First-principles data

Within DFT (r2SCAN), SrMn2NAs (Cmcm, #63) (lattice fixed to that of CaMn2NAs) is found to have a net magnetization of 0.00 μ_B/atom.
Within DFT (r2SCAN), Sc2MnNi9 (P4/mmm) is found to have a net magnetization of 0.56 μ_B/atom.
Mg2ZnO3 (P-3m1, #164) was studied in DFT (r2SCAN), where its net magnetization equals 0.00 μ_B/atom.
Within r2SCAN+rVV10, Cs6PdH2 (P-3m1, #164) (remark: the magnetic order is undecided) is found to have a net magnetization of 0.07 μ_B/atom.
Within mBEEF, Mn4Rh4Bi3Sb (P-43m, #215) is found to have a net magnetization of 1.31 μ_B/atom.
Within r2SCAN+rVV10, CsNbSe2 (P-6m2, #187) is found to have a net magnetization of 0.00 μ_B/atom.
Within rev-vdW-DF2, AlSb(BO3)2 (C2, #5) is found to have a net magnetization of 0.00 μ_B/atom.
Within DFT (r2SCAN), FeNiSb4 (P2/m, #10) is found to have a net magnetization of 0.00 μ_B/atom.
Within hybrid DFT (HSE06), VSe (P6_3/mmc, #194) (+2% strain applied along the [0001] axis) (remark: not the ground state) is found to have a net magnetization of 1.50 μ_B/atom.
Within DFT (r2SCAN), Co2Ru2NiAg (Amm2, #38) is found to have a net magnetization of 0.89 μ_B/atom.
Within DFT (LDA), Mg3Ag5 (Cmmm, #65) is found to have a net magnetization of 0.00 μ_B/atom.
the (311) gamma′-TiCo3 surface (6.4 Å thick film) was studied in r2SCAN+rVV10 (remark: doubtful), where its net magnetization equals 0.85 μ_B/atom.
Within r2SCAN+U, BaCu3Mn4O12 (Im-3, #204) is found to have a net magnetization of 0.00 μ_B/atom.
Ta7Fe6 (R-3m) was studied in DFT (r2SCAN), where its net magnetization equals 0.00 μ_B/atom.
As measured, Cs2CuCl4 (I4/mmm) has a saturation moment per atom of 0.1457 μB (along c, 2 K, magnetometry). Within r2SCAN+U+rVV10, Cs2CuCl4 (Pnma, #62) is found to have a net magnetization of 0.07 μ_B/atom.
VO2 (Cmcm, #63) ((001)-plane biaxial strain: +0.75%) was studied in DFT (PBEsol), where its net magnetization equals 0.33 μ_B/atom.